Q: What does DFT-PBEsol give for WRhPt3Ni (Cmcm)?
A: The bulk modulus B is 288 GPa.

Q: What does DFT-r2SCAN give for Sc3Zr2In4 (C2/m)?
A: The bulk modulus B is 80 GPa.

Q: What does r2SCAN+rVV10 give for Tm(OH)2Cl (Pnma)?
A: The bulk modulus B is 66 GPa.

Q: What does PET-OMAD-S+D3(BJ) (machine-learned potential) give for SrCaNI (R-3m)?
A: The bulk modulus B is 56 GPa.

Q: What does DFT-PBEsol give for Zn3NiO4 (Cmmm) (remark: not the ground state)?
A: The bulk modulus B is 194 GPa.

Task: estimate the DFT-r2SCAN result for Mn3Ir (P6_3/mmc).
Answer: bulk modulus B 136 GPa

Task: estimate the DFT-r2SCAN result for BaZnCr2O8 (R-3).
Answer: bulk modulus B 56 GPa

Task: estimate the DFT-PBEsol result for IrPt4Ni3 (I4/mmm).
Answer: bulk modulus B 269 GPa

Q: What does GFN1-xTB (tight binding) give for ordered AlP0.75As0.25 (R3m)?
A: The bulk modulus B is 69 GPa.

Task: estimate the DFT-r2SCAN result for LaMgZn2Al (I-4m2).
Answer: bulk modulus B 66 GPa

Task: estimate the MACE-MPA-0 (machine-learned potential) result for BaHg4Sb2 (C2/m).
Answer: bulk modulus B 25 GPa

Q: What does r2SCAN+rVV10 give for C10H10N2NaO4ReS2 (P-1)?
A: The bulk modulus B is 18 GPa.

Task: estimate the DFT-PBEsol result for YbPd5Al2 (I4/mmm).
Answer: bulk modulus B 145 GPa

Task: estimate the revPBE result for AlB2-type chromium diboride (P6/mmm).
Answer: bulk modulus B 239 GPa
Measurements on it find a bulk modulus of 228 GPa.

Q: What does DFT-r2SCAN give for HfNiPt2 (P4/mmm)?
A: The bulk modulus B is 233 GPa.

Task: estimate the r2SCAN+rVV10 result for Pd2PtBi6 (P-31m).
Answer: bulk modulus B 83 GPa

Task: estimate the DFT-PBEsol result for RbZnP (P6_3/mmc).
Answer: bulk modulus B 40 GPa

Task: estimate the DFT-r2SCAN result for Ti3W2MoB4 (Amm2).
Answer: bulk modulus B 265 GPa

Q: What does DFT-r2SCAN give for ScPd2Sn2 (Pmmn)?
A: The bulk modulus B is 107 GPa.

Q: What does PET-OMat-S (machine-learned potential) give for In6AlP4As3 (R3m)?
A: The bulk modulus B is 56 GPa.

Q: What does PET-OMat-S (machine-learned potential) give for CaIn2PbI3Br3 (P1)?
A: The bulk modulus B is 14 GPa.

Task: estimate the DFT-r2SCAN result for LiBi (P4/mmm).
Answer: bulk modulus B 38 GPa

Q: What does DFT-r2SCAN give for SrCa2Rh (Pnma)?
A: The bulk modulus B is 29 GPa.

Task: estimate the DFT-r2SCAN result for Li3TaO4 (P2/c).
Answer: bulk modulus B 101 GPa

Q: What does r2SCAN+U give for Y2V2O7 (P-1)?
A: The bulk modulus B is 114 GPa.

Q: What does r2SCAN+rVV10 give for C12H12BF2N3O (P-1)?
A: The bulk modulus B is 14 GPa.

Q: What does PET-MAD-S 1.6 (machine-learned potential) give for YAgTeSe (P2/m)?
A: The bulk modulus B is 47 GPa.

Q: What does DFT-PBEsol give for Sc3AuIn2 (P4/mmm)?
A: The bulk modulus B is 84 GPa.

Q: What does DFT-r2SCAN give for Zr2Ni17 (R-3m)?
A: The bulk modulus B is 205 GPa.

Q: What does DFT-r2SCAN give for Ta4Nb4Rh (I4/mmm)?
A: The bulk modulus B is 205 GPa.

Q: What does DFT-r2SCAN give for V3Mo2B6 (Cmmm)?
A: The bulk modulus B is 305 GPa.

Q: What does DFT-r2SCAN give for V4AlC4 (I4/m)?
A: The bulk modulus B is 237 GPa.